DFT results

| Formula | Symmetry | Case | experiment | Theory | Remark | E_vac − EF [eV] |
|---|---|---|---|---|---|---|
| TmNiGe₃ (131) surface | Cmmm, #65 | spin-restricted | - | DFT-r2SCAN | - | 4.1 |
| YNi₄Ge₂ (101) surface | Pnma, #62 | spin-restricted | - | DFT-r2SCAN | - | 4.1 |
| Zr₅BN₄ (100) surface | I4/m, #87 | ZrN termination above ZrN, ZrN and ZrB | - | DFT-r2SCAN | - | 2.2 |
| Sc3RuSi3 | Pnma | (100) surface, ending in Sc over RuSi | - | DFT-r2SCAN | - | 3.7 |
| CoAl₃ (100) surface | P4₂/mnm, #136 | 9.3 Å thick film | - | DFT-HSE06 | - | 4.3 |
| Y₃SiSe₂ (010) surface | Immm, #71 | - | - | DFT-r2SCAN | - | 2.6 |
| Pd6ZnIn5 | C2/m | (010) surface, 6.8 Å film | - | HISS | doubtful: the k-mesh, or the interpolation on it, may be too coarse | 4.5 |
| BaNiGe | Pnma | (100) surface, ending in BaGe over Ni | - | DFT-r2SCAN | - | 2.7 |
| ScHfGe2 | Amm2 | (001) surface, ending in Hf over Ge | - | DFT-r2SCAN | - | 3.6 |
| Au₂HfAl (100) surface | Fm-3m, #225 | 2 Au termination above HfAl | - | DFT-r2SCAN | - | 4.9 |
| Hf₂GaSb₃ (101) surface | P-4m2, #115 | a half-occupied layer of Sb termination above Sb and Ga | - | DFT-r2SCAN | - | 4.7 |
| Y6AuS5 | C2/m | (001) surface, ending in half a plane of Y over AuS2 | - | DFT-r2SCAN | - | 2.8 |
| Co₃Ga (10-10) surface | P6₃/mmc, #194 | - | - | DFT-r2SCAN | - | 4.7 |
| Ca5Ir3O12 | P-62m | (11-20) surface, ending in 2 O over 2 Ca and O | - | DFT-r2SCAN | - | 4.8 |
| V₉TlSn₂ (0001) surface | P-3c1, #165 | - | - | DFT-r2SCAN | - | 3.9 |
| IrGaAl4 | I41/amd | (010) surface, 10.5 Å film | - | DFT-HSE06 | - | 4.5 |
| scandium monoarsenide | - | (001)-cut slab, ≈14 Å thick, Sc → Ti substitution at the outermost Sc sites | - | DFT (LDA) | - | 4.4 |
| Sr₂ReN₃ (100) surface | Cmce, #64 | - | - | DFT-r2SCAN | - | 2.5 |
| MgWRu2 | Fm-3m | (111) surface, ending in Ru over W | - | DFT-r2SCAN | - | 4.6 |
| B2 ScRu | Pm-3m | (110) surface | - | DFT-r2SCAN | - | 4.1 |
| Fe₂NiSi (211) surface | Fm-3m, #225 | - | - | DFT-r2SCAN | - | 4.5 |
| ScTi₅N₄ (001) surface | C2/m, #12 | a half-occupied layer of Ti termination above Ti and N | - | DFT-r2SCAN | - | 3.2 |
| La₂NiP₂ (10-12) surface | P6₃/mmc, #194 | spin-restricted | - | DFT-PBEsol | - | 2.6 |
| CaMnFeSi₂ (100) surface | I-4m2, #119 | 3.8 Å thick film | - | DFT-r2SCAN | - | 3.7 |
| Mo2NiB2 | Immm | (001) surface, ending in half a plane of Mo over NiB2 | - | DFT-r2SCAN | - | 3.6 |
| 4Hb-tantalum(IV) sulfide | - | freestanding sheet, 2L | TaS2 (P-3m1): work function 5.2 eV | DFT (LDA) | doubtful | 6.2 |
| RbAu2Ga | Pmna | (102) surface | - | DFT-r2SCAN | - | 2.6 |
| Pr₃Sm₂Ge₃ (211) surface | P4/m, #83 | - | - | DFT-r2SCAN | - | 2.8 |
| SrCrNiP₂ (100) surface | I-4m2, #119 | 3.8 Å thick film | - | DFT (LDA) | - | 4.3 |
| Ba₃Bi₄O₁₂ (100) surface | Im-3m, #229 | 4 O termination above 4 Bi | - | DFT-r2SCAN | - | 5.1 |
| LaPd₂Pb (001) surface | Pmma, #51 | - | - | DFT-r2SCAN | - | 3.7 |
| Mo₃Cr₂MnB₄ (011) surface | Amm2, #38 | Cr termination above B, Mo and Mn | - | DFT-r2SCAN | - | 4.1 |